r2SCAN gives TiK3F8 (space group Cmcm, no. 63) a magnetic moment of 0.1 μB/atom.
Boltzmann equation in r2SCAN+U gives VHfO4 (space group C2/m, no. 12) a coherence fraction κ_C/κ_L at 300 K (r2SCAN+U, BTE) of 4.35 % and a mean phonon Γ/ω at 300 K (r2SCAN+U BTE) of 2.28 %.
r2SCAN+rVV10 shifted to the HSE06 gap gives BaSe3 (space group Cmcm) a n_a(589 nm) of 2.79, an index of refraction for b-polarized light (589 nm) of 2.42 and a RI at 589 nm (along c) of 2.21.
r2SCAN gives Zn7PdLa2 (space group P-4m2, no. 115) a compression modulus of 80 GPa.
r2SCAN gives Ga4Au2Ba3 (space group C2/m, no. 12) a ⟨V_Bader⟩(Ba) of 29.1 Å³, a ⟨V_Bader⟩(Au) of 32.9 Å³ and a ⟨V_Bader⟩(Ga) of 26.2 Å³.
r2SCAN gives SnAgTlS3 (space group Pnma, no. 62) a computed smallest valence-to-conduction band separation at the same k-point of 1.10 eV and a computed fundamental gap including spin–orbit effects of 1.02 eV.
r2SCAN gives ZnInGaGeN4 (space group Pm) (on the lattice of ZnInGaSnN4) a lowest zone-centre optic mode frequency (negative when imaginary) of 108.7 cm⁻¹.
HSE06 with spin–orbit coupling predicts that holes in RbOH (space group Cmc21) has a maximum power factor divided by relaxation time at 300 K of 9.6 ×10¹⁰ W/(m K² s), a maximum power factor divided by relaxation time at 600 K of 25 ×10¹⁰ W/(m K² s) and a maximum power factor divided by relaxation time at 900 K of 32 ×10¹⁰ W/(m K² s).
r2SCAN+rVV10 gives YCuBi2 (space group P4/nmm) a reflectance trough wavelength of 630 nm and a reflectivity at the dip wavelength of 53 %.
r2SCAN predicts that HgAsP (space group R3m) (remark: signs depend on the cell's orientation) has a nonlinear optical coefficient d22 of -108 pm/V, a nonlinear optical coefficient d33 of -64.5 pm/V and a nonlinear optical coefficient d31 of 55.1 pm/V.
r2SCAN gives In3Pd4Sr2Ge (space group P-4m2, no. 115) an unscreened plasma energy of the conduction electrons of 4.48 eV, a smallest principal value of unscreened ħω_p of 3.17 eV, a lowest plasmon frequency of 10.76 eV, a −Re(ε)/Im(ε) at a wavelength of 633 nm of 1.5, an absorptance averaged over the solar spectrum in the opaque limit of 29 % and a daylight transmittance of a 10 nm film of 45 %.
r2SCAN+rVV10 predicts that (SF3)(BF4) (space group I23) has a volume per atom of 25 Å³/atom. When (SF3)(BF4) (Pnma) is measured, the volume is 13.77 Å³/atom (diffraction).
r2SCAN predicts that A15 Ta3Sb has an average self-force constant of Ta of 217 N/m and an average self-force constant of Sb of 198 N/m.
r2SCAN gives Au at the Pb position (3-fold site) in Pb3O4 (space group P42/mbc, no. 135) (substituted fraction x = 1/12) a unit-cell edge length c of 6.851 angstrom, a mean dopant–neighbour distance over the 3 closest atoms of 2.037 angstrom and a ΔV_atom/V_atom of -2.175 %.
r2SCAN+rVV10 gives C34H22N6O14Zn4 (space group P-1, no. 2) a hole mass m_h at 16 degrees from [1−10] of 8.2 mₑ and a hole mass m_h at 15 degrees from [11−1] of 26 mₑ.
r2SCAN+rVV10 gives Er2H2IBr3 (space group P3m1) an electron eff. mass (ab plane) of 1.2 mₑ and an effective mass of electrons along the crystallographic c axis of 0.70 mₑ.